Formula & Symmetry & measured & Method & Result \\
\hline
rock-salt strontium selenide (SrSe) & - & - & DFT-PBEsol & mean coefficient of linear thermal expansion at T = 300 K 14.42 10⁻⁶/K; thermodynamic Grüneisen parameter γth at 300 K 1.458; heat capacity at 300 K under constant pressure 49.42 J/(mol K); standard entropy at 298.15 K 81.38 J/(mol K) \\
WC-type vanadium nitride (VN) & P-6m2 & VN (Fm-3m): standard entropy 8.9 cal/(mol K) (298 K, nonstoichiometric compound) & DFT-PBEsol & standard entropy at 298.15 K 20.46 J/(mol K) \\
In3PSb2 & Imm2 & - & PET-OMAD-S (machine-learned potential) & lowest optical phonon frequency at Γ (imaginary shown as negative) 38.81 cm⁻¹; mean coefficient of linear thermal expansion at T = 300 K 4.707 10⁻⁶/K; thermodynamic Grüneisen parameter γth at 300 K 0.528; heat capacity at 300 K under constant pressure 142.74 J/(mol K); standard entropy at 298.15 K 244.38 J/(mol K) \\
B2 TiRu & Pm-3m & - & DFT-PBEsol & mean coefficient of linear thermal expansion at T = 300 K 6.397 10⁻⁶/K; thermodynamic Grüneisen parameter γth at 300 K 1.671; heat capacity at 300 K under constant pressure 46.18 J/(mol K); standard entropy at 298.15 K 52.14 J/(mol K) \\
scheelite-type HfSiO4 & I41/a & HfSiO4 (I41/amd): linear thermal expansion coefficient 3.6 10⁻⁶/K (298 to 1573 K, XRD) & DFT-PBEsol & lowest optical phonon frequency at Γ (imaginary shown as negative) 151.7 cm⁻¹; mean coefficient of linear thermal expansion at T = 300 K 4.228 10⁻⁶/K; thermodynamic Grüneisen parameter γth at 300 K 1.120; heat capacity at 300 K under constant pressure 100.14 J/(mol K); standard entropy at 298.15 K 84.24 J/(mol K) \\
SrZn2As2 & P-3m1 & - & PET-OMAD-S (machine-learned potential) & lowest optical phonon frequency at Γ (imaginary shown as negative) 69.08 cm⁻¹; mean coefficient of linear thermal expansion at T = 300 K 15.83 10⁻⁶/K; linear thermal expansivity normal to the c-axis at 300 K 14.54 10⁻⁶/K; linear thermal expansivity along c at 300 K 18.42 10⁻⁶/K; thermodynamic Grüneisen parameter γth at 300 K 1.499; heat capacity at 300 K under constant pressure 122.35 J/(mol K) \\
D022 niobium trialuminide (NbAl3) & - & - & PET-OMAD-S (machine-learned potential) & lowest optical phonon frequency at Γ (imaginary shown as negative) 177.0 cm⁻¹; mean coefficient of linear thermal expansion at T = 300 K 15.20 10⁻⁶/K; linear thermal expansivity normal to the c-axis at 300 K 12.61 10⁻⁶/K; linear thermal expansivity along c at 300 K 20.39 10⁻⁶/K; thermodynamic Grüneisen parameter γth at 300 K 2.226; heat capacity at 300 K under constant pressure 91.08 J/(mol K) \\
Sr4TeS3 & Pm-3m & - & DFT (LDA) & mean high-frequency relative permittivity 5.412; mean coefficient of linear thermal expansion at T = 300 K 14.44 10⁻⁶/K; thermodynamic Grüneisen parameter γth at 300 K 1.580; heat capacity at 300 K under constant pressure 195.28 J/(mol K); standard entropy at 298.15 K 298.48 J/(mol K); isotropically averaged refractive index n(λ → ∞) 2.326 \\
yttrium sulfide (Y2S3) & R-3c & - & PBEsol, quasi-harmonic to first order, at constant pressure & molar heat capacity Cp at 300 K using the PBEsol functional 116.0 J/(mol K) \\
TaRuSb & F-43m & - & PET-OMAD-S (machine-learned potential) & lowest optical phonon frequency at Γ (imaginary shown as negative) 155.6 cm⁻¹; mean coefficient of linear thermal expansion at T = 300 K 4.582 10⁻⁶/K; thermodynamic Grüneisen parameter γth at 300 K 1.227; heat capacity at 300 K under constant pressure 71.31 J/(mol K); standard entropy at 298.15 K 102.57 J/(mol K) \\
Nowotny–Juza lithium zinc arsenide (LiZnAs) & - & - & DFT-PBEsol & mean coefficient of linear thermal expansion at T = 300 K 16.38 10⁻⁶/K; thermodynamic Grüneisen parameter γth at 300 K 1.344; heat capacity at 300 K under constant pressure 69.24 J/(mol K); standard entropy at 298.15 K 89.25 J/(mol K) \\
chalcopyrite silver gallium selenide (AgGaSe2) & - & linear thermal expansion coefficient 7.1 10⁻⁶/K (300 K), standard entropy 159.6 J/(mol K) (298 K, EMF) & DFT-PBEsol & lowest optical phonon frequency at Γ (imaginary shown as negative) 25.42 cm⁻¹; mean coefficient of linear thermal expansion at T = 300 K 4.875 10⁻⁶/K; thermodynamic Grüneisen parameter γth at 300 K 0.543; heat capacity at 300 K under constant pressure 95.44 J/(mol K); standard entropy at 298.15 K 162.92 J/(mol K) \\
NiIn & Pm-3m & - & a learned potential, quasi-harmonic to first order, at constant pressure, on a structure that the potential relaxed and DFT didn't & heat capacity at constant pressure at 300 K by a learned potential 49.8 J/(mol K) \\
hexagonal vanadium diboride (VB2) & - & standard entropy 30.12 J/(mol K) (298.15 K) & DFT-PBEsol & standard entropy at 298.15 K 30.69 J/(mol K) \\
L12 ScIn3 & - & - & DFT-PBEsol & lowest optical phonon frequency at Γ (imaginary shown as negative) 90.37 cm⁻¹; mean coefficient of linear thermal expansion at T = 300 K 19.00 10⁻⁶/K; thermodynamic Grüneisen parameter γth at 300 K 2.030; heat capacity at 300 K under constant pressure 101.68 J/(mol K); standard entropy at 298.15 K 169.84 J/(mol K) \\
ZrHfO4 & I41/a & - & PET-OMAD-S (machine-learned potential) & lowest optical phonon frequency at Γ (imaginary shown as negative) 89.62 cm⁻¹; mean coefficient of linear thermal expansion at T = 300 K 10.52 10⁻⁶/K; linear thermal expansivity normal to the c-axis at 300 K 8.365 10⁻⁶/K; linear thermal expansivity along c at 300 K 14.83 10⁻⁶/K; thermodynamic Grüneisen parameter γth at 300 K 1.926; heat capacity at 300 K under constant pressure 116.82 J/(mol K) \\